Computed values

SCAN0 gives hexagonal SrAl2P2 [P6_3/mmc] a calculated smallest direct gap of 2.855 eV and a median energy of the optical transitions of 5.560 eV. HSE06 gives rhombohedral Mg2HgZnS4 [R3m] a calculated smallest direct gap of 2.122 eV. M06-2X predicts that trigonal BeCdHgSe3 [P3m1] (on the lattice of BeCdHgS3) has a calculated smallest direct gap of 4.146 eV. HSE06 predicts that In2Al3As2Sb3 [R3m] (-4.5% biaxial strain in the (0001) plane, other dimensions held) has a calculated smallest direct gap of 1.274 eV, an energy relative to the unstrained cell of 57.05 meV/atom and a mean in-plane stress, positive in tension of -7.697 GPa. PBEsol gives rhombohedral ordered BaSe0.5Te0.5(11-20) surface [R-3m] (19.0 Å film) a calculated smallest direct gap of 1.420 eV. GW (G0W0@PBEsol) predicts that monoclinic YAl2GaN4 [Pm] has a calculated smallest direct gap of 3.871 eV. LDA gives α-Al4SiC4 (-3% biaxial strain in the (0001) plane) a calculated smallest direct gap of 1.781 eV. In experiments on unstrained Al4SiC4 (hexagonal wurtzite-type Al4SiC4, P63mc), the smallest direct gap is 3.2 eV (phase modulated spectroscopic ellipsometry). HSE06 predicts that cubic AcSCl [F-43m] has a calculated smallest direct gap of 4.809 eV. DSH predicts that cubic CsKHgTe [F-43m] has a calculated smallest direct gap of 2.959 eV. HSE06 predicts that rhombohedral Sn2BiNbO6 [R3] has a calculated smallest direct gap of 3.201 eV. PBEsol predicts that rhombohedral BaMg2As2O8 [R-3] has a calculated smallest direct gap of 3.661 eV. DD-PBE0 predicts that hexagonal Sb2Si3S9 [P6_3/m] (+1% biaxial strain in the (0001) plane) has a calculated smallest direct gap of 2.893 eV. HSE06 predicts that monoclinic K3Ag2AuAs2 [C2/m] (-1.2% biaxial strain in the (001) plane) has a calculated smallest direct gap of 1.454 eV. PBE0 gives orthorhombic K3AlP2 [Ibam] a calculated smallest direct gap of 2.235 eV. HSE06 predicts that orthorhombic CsPo [Pbam] has a calculated smallest direct gap of 1.431 eV. HSE06+D3 gives cubic carbon disulfide [Pa-3] (+1.6% biaxial strain in the (001) plane, other dimensions held) a calculated smallest direct gap of 4.530 eV, an energy relative to the unstrained cell of 0.128 meV/atom and a mean in-plane stress, positive in tension of 0.098 GPa.